Simulation summary

With r2SCAN meta-GGA, we obtain for Sc3Mg12Zr (#123) a formation energy relative to the convex hull of 16 meV/atom, an E_coh of 2.41 eV/atom, a DOS at EF of 0.63 per eV per atom, a bare Sommerfeld coefficient of 23.7 mJ/(mol K²) and a density of 2.38 g/cm^3.
Calculations on CoNiPd2 (#123) with r2SCAN meta-GGA yield a formation energy relative to the convex hull of 74 meV/atom, an E_coh of 4.35 eV/atom, a DOS at EF of 1.20 per eV per atom, a bare Sommerfeld coefficient of 11.28 mJ/(mol K²) and a density of 10.57 g/cm^3.
Calculations on CaZn8 (#139) with r2SCAN meta-GGA yield a formation energy relative to the convex hull of 190 meV/atom, an E_coh of 1.57 eV/atom, a DOS at EF of 0.27 per eV per atom, a bare Sommerfeld coefficient of 5.67 mJ/(mol K²) and a density of 6.39 g/cm^3.
With r²SCAN+U+rVV10, we obtain for KAg2MoBr8 (#2) a formation energy relative to the convex hull of 68 meV/atom, a DOS at EF of 0.43 per eV per atom, a bare Sommerfeld coefficient of 12.2 mJ/(mol K²) and a density of 4.84 g/cm^3.
With r2SCAN meta-GGA, we obtain for TiTaAlC (#186) a formation energy relative to the convex hull of 0.0 meV/atom, an E_coh of 6.70 eV/atom, a DOS at EF of 0.32 per eV per atom, a bare Sommerfeld coefficient of 2.96 mJ/(mol K²), a density of 7.94 g/cm^3 and a spin-orbit-corrected formation energy per atom of -0.735 eV/atom.
Calculations on Y4Ta2In3C3 (C2/c) with r2SCAN meta-GGA yield a formation energy relative to the convex hull of 76 meV/atom, an E_coh of 5.80 eV/atom, a DOS at EF of 0.35 per eV per atom, a bare Sommerfeld coefficient of 10.1 mJ/(mol K²), a density of 7.73 g/cm^3 and a spin-orbit-corrected formation energy per atom of -0.595 eV/atom.
With r2SCAN meta-GGA, we obtain for Zr3CN2 (#71) a formation energy relative to the convex hull of 0.0 meV/atom, an E_coh of 7.39 eV/atom, a DOS at EF of 0.28 per eV per atom, a bare Sommerfeld coefficient of 4.02 mJ/(mol K²) and a density of 7.00 g/cm^3.
Calculations on SmCoSb3 (#57) with r2SCAN meta-GGA yield a formation energy relative to the convex hull of 67 meV/atom, a DOS at EF of 0.43 per eV per atom, a bare Sommerfeld coefficient of 5.10 mJ/(mol K²), a density of 8.19 g/cm^3, a total magnetic moment μ_tot excluding 4f electrons of 0.00 μB per formula unit and a spin-orbit-corrected formation energy per atom of -0.581 eV/atom.
Calculations on AlHf4S8 (#216) with r2SCAN meta-GGA yield a formation energy relative to the convex hull of 34 meV/atom, an E_coh of 5.69 eV/atom, a DOS at EF of 0.32 per eV per atom, a bare Sommerfeld coefficient of 9.8 mJ/(mol K²), a density of 6.10 g/cm^3 and a spin-orbit-corrected formation energy per atom of -1.638 eV/atom.
Calculations on ScZrPd2 (#123) with r2SCAN meta-GGA yield a formation energy relative to the convex hull of 58 meV/atom, an E_coh of 5.22 eV/atom, a DOS at EF of 0.88 per eV per atom, a bare Sommerfeld coefficient of 8.24 mJ/(mol K²) and a density of 7.93 g/cm^3.
Calculations on Sr2AgSn (#123) with r2SCAN meta-GGA yield a formation energy relative to the convex hull of 114 meV/atom, an E_coh of 2.91 eV/atom, a DOS at EF of 0.40 per eV per atom, a bare Sommerfeld coefficient of 3.76 mJ/(mol K²), a density of 5.35 g/cm^3 and a spin-orbit-corrected formation energy per atom of -0.479 eV/atom.
With r2SCAN meta-GGA, we obtain for LaIr2P2 (#139) a formation energy relative to the convex hull of 71 meV/atom, an E_coh of 6.07 eV/atom, a DOS at EF of 0.35 per eV per atom, a bare Sommerfeld coefficient of 4.15 mJ/(mol K²), a density of 10.99 g/cm^3 and a spin-orbit-corrected formation energy per atom of -1.072 eV/atom.
Calculations on MgNi3As2 (#12) with r2SCAN meta-GGA yield a formation energy relative to the convex hull of 90 meV/atom, an E_coh of 3.87 eV/atom, a DOS at EF of 0.57 per eV per atom, a bare Sommerfeld coefficient of 8.10 mJ/(mol K²) and a density of 7.07 g/cm^3.
Calculations on BaSrZn2Sn2 (#164) with r2SCAN meta-GGA yield a formation energy relative to the convex hull of 0.0 meV/atom, an E_coh of 2.84 eV/atom, a DOS at EF of 0.16 per eV per atom, a bare Sommerfeld coefficient of 2.28 mJ/(mol K²), a density of 5.49 g/cm^3 and a spin-orbit-corrected formation energy per atom of -0.629 eV/atom.
With r2SCAN meta-GGA, we obtain for Ce6Os2Pb (C2/m) a formation energy relative to the convex hull of 20 meV/atom, an E_coh of 5.09 eV/atom, a DOS at EF of 1.73 per eV per atom, a bare Sommerfeld coefficient of 36.63 mJ/(mol K²), a density of 10.16 g/cm^3 and a spin-orbit-corrected formation energy per atom of -0.319 eV/atom.
With r2SCAN meta-GGA, we obtain for filled skutterudite NaFe4Sb12 a formation energy relative to the convex hull of 37 meV/atom, an E_coh of 2.97 eV/atom, a DOS at EF of 0.35 per eV per atom, a bare Sommerfeld coefficient of 13.9 mJ/(mol K²), a density of 7.23 g/cm^3 and a spin-orbit-corrected formation energy per atom of -0.013 eV/atom. In the lab, NaFe4Sb12 (Im-3) shows a Sommerfeld coefficient of 145 mJ/(mol K²) (below 14 K, from the heat capacity, on a polycrystal).
With r2SCAN meta-GGA, we obtain for Ta4Ga2N (#55) a formation energy relative to the convex hull of 112 meV/atom, an E_coh of 6.58 eV/atom, a DOS at EF of 0.32 per eV per atom, a bare Sommerfeld coefficient of 5.32 mJ/(mol K²), a density of 13.49 g/cm^3 and a spin-orbit-corrected formation energy per atom of -0.550 eV/atom.
Calculations on Sc2CoAs (P21/m) with r2SCAN meta-GGA yield a formation energy relative to the convex hull of 137 meV/atom, an E_coh of 4.72 eV/atom, a DOS at EF of 0.27 per eV per atom, a bare Sommerfeld coefficient of 2.56 mJ/(mol K²) and a density of 5.31 g/cm^3.
With r2SCAN meta-GGA, we obtain for ScCoSn4 (I4/mcm) a formation energy relative to the convex hull of 115 meV/atom, an E_coh of 3.76 eV/atom, a DOS at EF of 0.41 per eV per atom, a bare Sommerfeld coefficient of 5.82 mJ/(mol K²), a density of 7.36 g/cm^3 and a spin-orbit-corrected formation energy per atom of -0.123 eV/atom.
Calculations on Y2Cu3Ga (#44) with r2SCAN meta-GGA yield a formation energy relative to the convex hull of 67 meV/atom, an E_coh of 4.14 eV/atom, a DOS at EF of 0.73 per eV per atom, a bare Sommerfeld coefficient of 10.38 mJ/(mol K²) and a density of 6.31 g/cm^3.
Calculations on NaAg2PdCl8 (P2/m) with r2SCAN meta-GGA yield a formation energy relative to the convex hull of 43 meV/atom, an E_coh of 2.57 eV/atom, a DOS at EF of 0.15 per eV per atom, a bare Sommerfeld coefficient of 4.1 mJ/(mol K²) and a density of 3.69 g/cm^3.
Calculations on Hf6NiGe2 (P-62m) with r2SCAN meta-GGA yield a formation energy relative to the convex hull of 31 meV/atom, an E_coh of 6.18 eV/atom, a DOS at EF of 0.74 per eV per atom, a bare Sommerfeld coefficient of 15.75 mJ/(mol K²), a density of 12.42 g/cm^3 and a spin-orbit-corrected formation energy per atom of -0.562 eV/atom.
Calculations on VIr5Ga4 (#123) with r2SCAN meta-GGA yield a formation energy relative to the convex hull of 68 meV/atom, an E_coh of 5.63 eV/atom, a DOS at EF of 0.35 per eV per atom, a bare Sommerfeld coefficient of 8.2 mJ/(mol K²), a density of 15.47 g/cm^3 and a spin-orbit-corrected formation energy per atom of -0.438 eV/atom.
Calculations on V2CrMn (#216) with r2SCAN meta-GGA yield a formation energy relative to the convex hull of 82 meV/atom, an E_coh of 4.05 eV/atom, a DOS at EF of 0.73 per eV per atom, a bare Sommerfeld coefficient of 6.88 mJ/(mol K²) and a density of 6.70 g/cm^3.
Calculations on Ag2Au2Zn (#36) with r2SCAN meta-GGA yield a formation energy relative to the convex hull of 51 meV/atom, an E_coh of 2.90 eV/atom, a DOS at EF of 0.24 per eV per atom, a bare Sommerfeld coefficient of 2.85 mJ/(mol K²), a density of 13.02 g/cm^3 and a spin-orbit-corrected formation energy per atom of -0.086 eV/atom.
Calculations on CrCoRh2 (#47) with r2SCAN meta-GGA yield a formation energy relative to the convex hull of 62 meV/atom, an E_coh of 4.83 eV/atom, a DOS at EF of 0.80 per eV per atom, a bare Sommerfeld coefficient of 7.56 mJ/(mol K²) and a density of 10.04 g/cm^3.
Calculations on Ba2Pd4CuGe3 (#115) with r2SCAN meta-GGA yield a formation energy relative to the convex hull of 73 meV/atom, an E_coh of 4.19 eV/atom, a DOS at EF of 0.49 per eV per atom, a bare Sommerfeld coefficient of 11.6 mJ/(mol K²) and a density of 7.86 g/cm^3.
With r2SCAN meta-GGA, we obtain for Y2Ni2GeSi (P-6m2) a formation energy relative to the convex hull of 33 meV/atom, an E_coh of 5.15 eV/atom, a DOS at EF of 0.79 per eV per atom, a bare Sommerfeld coefficient of 11.22 mJ/(mol K²) and a density of 5.95 g/cm^3.
Calculations on Au4InSn2Bi (#139) with r2SCAN meta-GGA yield a formation energy relative to the convex hull of 58 meV/atom, an E_coh of 3.20 eV/atom, a DOS at EF of 0.38 per eV per atom, a bare Sommerfeld coefficient of 7.28 mJ/(mol K²), a density of 11.84 g/cm^3 and a spin-orbit-corrected formation energy per atom of -0.069 eV/atom.
With r2SCAN meta-GGA, we obtain for Pt3Au (#221) a formation energy relative to the convex hull of 49 meV/atom, an E_coh of 5.07 eV/atom, a DOS at EF of 0.85 per eV per atom, a bare Sommerfeld coefficient of 8.00 mJ/(mol K²), a density of 20.57 g/cm^3 and a spin-orbit-corrected formation energy per atom of 0.042 eV/atom.
Calculations on La2TiPd4Sb3 (#115) with r2SCAN meta-GGA yield a formation energy relative to the convex hull of 93 meV/atom, an E_coh of 4.59 eV/atom, a DOS at EF of 0.41 per eV per atom, a bare Sommerfeld coefficient of 9.6 mJ/(mol K²), a density of 8.37 g/cm^3 and a spin-orbit-corrected formation energy per atom of -0.923 eV/atom.
Calculations on Mg2Pd2Zn15 (#166) with r2SCAN meta-GGA yield a formation energy relative to the convex hull of 69 meV/atom, an E_coh of 1.93 eV/atom, a DOS at EF of 0.22 per eV per atom, a bare Sommerfeld coefficient of 9.7 mJ/(mol K²) and a density of 7.19 g/cm^3.